Calculations on half-Heusler ScNiBi [F-43m] with r²SCAN (remark: signs depend on the cell's orientation) yield a piezoelectric strain coefficient (d14) of -2.1 pC/N.

Calculations on rutile hafnium oxide with r²SCAN yield a hole mass (in the ab plane) of 2.0 m_e and a hole mass (along c) of 2.2 m_e.

Calculations on MnPtF6 [R-3] with HSE yield an energy of formation of -2.06 eV per atom.

Calculations on a film of InAs(110) [F-43m] on AlInAs2(100) [P-4m2] [zincblende (110)] with r2SCAN+rVV10 yield a work of separation of 1.64 J/m², a shortest distance across of 2.45 Å and an interface dipole of -0.19 eV.

Calculations on Cl incorporated on the O sublattice (Cl_{O}) in boron oxide-II (at (0, 0.25, 0.93), Wyckoff 4a) with DD-RSH-CAM (remark: further charges may be stable) yield a transition level above valence band (+1/-1) of 7.87 eV and a transition level below conduction band (+1/-1) of 5.09 eV.

With GGA-PBEsol, we obtain for a MgZnO2(100) slab [P-4m2, No. 115] (14.6 Å thick layer) a surface energy of 1.22 J/m².

Calculations on Rb2LiInF6 [Fm-3m] with GGA-PBEsol (remark: without LO-TO splitting) yield a top optical phonon of 484 cm⁻¹.

Calculations on Li2BaNb2O7 [I4/mmm, No. 139] with SevenNet-0 (machine-learned potential) yield an energy of formation of -2.62 eV per atom.

Calculations on ScNi2Si [P63/mmc, No. 194] with r²SCAN yield a colour CIELAB (L*) of 70, a colour CIELAB (a*) of 1, a colour CIELAB (b*) of -3 and a colour CIELAB (C*) of 3.

With r2SCAN+rVV10, we obtain for VSBr [P21/m, No. 11] a magnetisation of 0.36 T.

Calculations on Th2Rh5Ge2 [P4/mmm, No. 123] with r²SCAN yield an electrons per atom (filled shells, Th 6d) of 2.6, a band centre from the Fermi level (filled shells, Th 6d) of -3.09 eV, an electrons per atom (filled shells, Th 5f) of 0.7, a band centre from the Fermi level (filled shells, Th 5f) of -2.09 eV, an electrons per atom (filled shells, Rh 4d) of 8.3 and a band centre from the Fermi level (filled shells, Rh 4d) of -2.61 eV.

With r²SCAN, we obtain for rhombohedral barium cyanamide a bulk modulus of 40 GPa. When BaCN2 (tetragonal, I4/mcm) is measured, the bulk modulus is 69 GPa (powder, 300 K, high-pressure synchrotron X-ray diffraction in diamond anvil cell).